With r2SCAN, we obtain for cubic CrRh3 (Pm-3m) (T = 600 K) a cubic forces at classical thermal displacements percent of harmonic of 19, a four phonon percent of heat carrying phonons scattering of 26 and a tunnelling percent of conductivity of 2.
With r2SCAN, we obtain for CaF2-type platinum dialuminide a formation energy of -0.98 eV per atom. When it is measured, the formation enthalpy is -252 kJ/mol (quoted from the de Boer and Pretorius compilations).
Calculations on trigonal Ge2NiF6 (P-3) with rVV10+SOC yield an electron effective mass of 2.27 electron masses.
With r2SCAN, we obtain for amorphous Fe–Ni–B (65 at.% Fe, 11 at.% Ni and 24 at.% B) (remark: a learned potential made the glass) a harmonic heat capacity (500 K) of 0.516 J/(g K) and a harmonic heat capacity (600 K) of 0.526 J/(g K).
With HSE06, we obtain for tetragonal rubidium tetrachloromanganate(II) (I4/mmm) a theoretical least direct gap of 5.62 eV.
With r2SCAN, we obtain for cubic FrCsAgScCl6 (F-43m) a volume of 29.0 Å³ per atom.
Calculations on LaIrGeO (P4/nmm) with r2SCAN yield a volume of 18.5 Å³ per atom.
With r2SCAN+rVV10, we obtain for triclinic Na2CuPuCl8 (P-1) a sizes of spin moments (with spin-orbit coupling, Cu) of 0.58 μB, a sizes of spin moments (with spin-orbit coupling, Pu) of 3.67 μB and a net spin moment (with spin-orbit coupling) of 2.85 μB per formula unit.
With r2SCAN, we obtain for cubic BaCa3Ni (Pm-3m) a plasma frequency of 2.48 eV, a rms Fermi velocity of 3.87 ×10⁵ m/s, a resistivity times mean free path of 33.5 ×10⁻¹⁶ Ω m² and a spin polarisation of current of 2 %.
With PBEsol, we obtain for hexagonal Y3InN2 (P6_3/mmc) (under 8 GPa pressure) a volume of 17.3 Å³ per atom.
Calculations on monoclinic Sr2Pt2Al3 (C2/m) with PBEsol yield a formation energy of -0.81 eV per atom.
Calculations on orthorhombic KNa2AlP2 (Ibam) with r2SCAN+rVV10 yield a field gradient Vzz (K) of -4.75 ×10²¹ V/m², a field gradient's asymmetry (K) of 0.24, a quadrupole coupling size (K) of 6.92 MHz, a highest NQR line (K) of 3.49 MHz, a field gradient Vzz (Na) of -2.00 ×10²¹ V/m² and a field gradient's asymmetry (Na) of 0.33.